DFT results

Ag1 Ba4 O12 Sb3 (Im-3m, no. 229) / r2SCAN + SOC (remark: The undoped crystal's own electrons and holes change the coefficient by 10 μV/K or more up to 10¹⁹ per cm³ at 600 K and up to 10²⁰ at 900 K, and the second set's often at heavier doping and lower temperature too. Those values, of which some even have their sign reversed, hang on the gap, and on giving electrons and holes the same relaxation time. r2SCAN usually makes a gap too narrow. HSE06 gives these bands a gap of 1.23 eV) / undoped Seebeck coefficient with scattering by density of states (300 K): -674 μV/K / undoped Seebeck coefficient with scattering by density of states (600 K): -344 μV/K / undoped Seebeck coefficient with scattering by density of states (900 K): -235 μV/K
C9H10ClNO2 (P-1, no. 2) / r2SCAN+rVV10 shifted to the HSE06 gap / refractive index at long wavelengths: 1.84 / electronic permittivity: 3.39 / refractive index at 589 nm: 1.92 / birefringence at long wavelengths: 0.478 / birefringence at 589 nm: 0.566 / Abbe number: 11
Ta3W2Mo3 (Pmmm) / r2SCAN meta-GGA / nearest neighbours (Ta–Mo): 2.76 Å / nearest neighbours (W–Mo): 2.76 Å / nearest neighbours (Ta–W): 2.77 Å
Al1 Ga1 Se2 Te2 Zn1 (P1, no. 1) / r2SCAN+rVV10 / hole mass (at 15° from [1−11]): 0.21 m_e / hole mass (at 7° from a): 1.1 m_e / hole mass (at 18° from the normal to the ac plane): 7.4 m_e
Bi3 V1 (Cmce, no. 64) / r2SCAN+rVV10 / density: 10.60 g/cm³ / energy above competing phases: 103 meV/atom / cohesive energy: 3.06 eV/atom / states at Fermi level: 0.62 per eV per atom
Hf (P6/mmm, no. 191), at 300 K / r2SCAN meta-GGA / cubic forces at classical thermal displacements percent of harmonic: 13 / four phonon percent of heat carrying phonons scattering: 12 / tunnelling percent of conductivity: 1
Pd1 S4 Se2 Ta2 (C2/m, no. 12) / r2SCAN+rVV10 / elastic constant (C11): 39.8 GPa / elastic constant (C12): 14.8 GPa / elastic constant (C13): 22.3 GPa / elastic constant (C22): 165 GPa / elastic constant (C23): 24.4 GPa / elastic constant (C33): 162 GPa
Sc3Ni2Ag (P4/mmm) / r2SCAN meta-GGA / wavelength (dip in reflectance): 570 nm / reflectance (dip in reflectance): 33 %
Ge1 Si1 Te3(0001) surface (P-31m, no. 162), outermost layer 3 Te, subsurface Si / r2SCAN+rVV10 / cleavage energy: 21.5 meV/Å² / tensile surface stress averaged over directions: 0.1 N/m
Ca1 Hf1 O7 Ti2 (P-1, no. 2), Hf_Ca, site 2i at 0.25 0.5 0.5 / r2SCAN with HSE06 band edges (remark: further charges may be stable) / zero phonon line (hole capture at charge +1): 3.77 eV / relaxation energy (hole capture at charge +1): 0.91 eV / mean phonon energy (hole capture at charge +1): 73 meV / lower bound on the Huang Rhys factor (hole capture at charge +1): 12.4 / classical barrier to nonradiative capture (hole capture at charge +1): 2.23 eV / emission peak if radiative (hole capture at charge +1): 2.85 eV
Br8 K3 Mg1 Tl3 (R-3m, no. 166) / r2SCAN+rVV10 / nearest neighbours (Mg–Br): 2.72 Å / nearest neighbours (K–Br): 3.21 Å / nearest neighbours (Tl–Br): 3.28 Å
F4 Ge1 Ni1 (Pmn21, no. 31) / v2-sregTM / largest spin moment on one atom: 1.732 μB
Co2 Mg1 Mn1 (P4/mmm, no. 123), -2.25% biaxial strain in the (001) plane / r2SCAN+rVV10 / volume: 12.1 Å³/atom
Ru(10-11)–1L MoTe2 interface / r2SCAN+rVV10 / unrelaxed work of separation: 1.76 J/m² / spacing: 2.29 Å / work function of the contact: 5.06 eV / change of vacuum level on adding the sheet: -0.657 eV
RbNaZnS2 (C2/c), (100) surface, 10.1 Å film / HSE06 hybrid DFT / surface electron affinity: 2.95 eV
Mg2FeO3 (P-1) / r2SCAN+U / energy above hull: 16 meV/atom / density: 4.39 g/cm³
Co2WAl (P4/mmm) / r2SCAN meta-GGA / mean interband ε2 from 800 to 2500 nm: 29
Ce1 N5 Si3 (P212121, no. 19) / r2SCAN meta-GGA / magnetisation: 0.11 T
Al1 Dy1 Mg1 Pb2 (P3m1, no. 156) / DFT (PBEsol) / density of states within about 0.2 eV of the Fermi level: 1.597 states/eV per atom / spin polarisation near the Fermi level: -87.92 % / largest spin moment on one atom: 4.600 μB
RhSi3P3 (P21), (100) surface, ending in half a plane of Si over P, P, Si and Si, from the bulk band edges / r2SCAN meta-GGA / surface electron affinity: 4.08 eV
Nb2 S4 Te2 V1 (P3m1, no. 156) / rev-vdW-DF2 / volume: 21.5 Å³/atom
C12H6O4S4 (P21/c) / r2SCAN+rVV10 / electron mass (at 12° from [101]): 0.84 m_e / electron mass (at 8° from [10−1]): 3.8 m_e
YBO3 (P-1) / r2SCAN meta-GGA / bulk modulus: 114 GPa [experimental value: YBO3 (monoclinic pseudo-vaterite, C2/c): bulk modulus = 164 GPa (high-pressure powder XRD)]
Cd3 S1 Te2 (Imm2, no. 44), -3% biaxial strain in the (001) plane, other dimensions held / r2SCAN+rVV10 (remark: doubtful) / hole mass (harmonic mean over directions): 0.234 m_e